DFT results

formula & symmetry & system & method & remark & computed electronic band gap [eV] & experimental value \\
\hline
SrZn2P2 & P-3m1 & - & HSE06 hybrid DFT & - & 1.47 & optical gap = 1.7 eV (an indirect gap, at an unstated temperature, from a diffuse-reflectance Tauc plot, on a powder) \\
CdAg2SBr2 & #36 & - & r²SCAN+rVV10 & - & 1.44 & - \\
K3At2Cl & #164 & - & HSE06 hybrid DFT & - & 3.98 & - \\
C20H16Cl2O4 & P-1 & - & HSE06 hybrid DFT & - & 3.13 & - \\
half-Heusler ScAuSn & F-43m & -3% uniaxial strain along [001] & HSE06 hybrid DFT & - & 0.15 & - \\
samarium cobalt antimonide (SmCoSb2) & #129 & - & HSE06 hybrid DFT & 4f levels left out & 0.00 & - \\
Sc3CoRu2Sn3 intermetallic & #189 & - & HSE06 hybrid DFT & - & 0.00 & - \\
tantalum oxide (Ta2O5) & #59 & -1% uniaxial strain along [001] & DFT (PBEsol) & - & 2.19 & unstrained Ta2O5 (phase not stated): band gap = 4.0 eV \\
Ga2O3 & R3m & - & DFT-LDA & - & 1.89 & Ga2O3 (C2/m): band gap = 4.9 eV (direct) \\
lithium calcium bismuth chloride (LiCaBiCl6) & #163 & - & r²SCAN+rVV10 & - & 4.48 & - \\
Pr3Yb3B5O15 & #186 & - & HSE06 hybrid DFT & 4f levels left out & 2.46 & - \\
Cd2PbSSe2 & #8 & on the lattice of HgCd2SSe2 & DD-RSH-CAM & - & 2.31 & - \\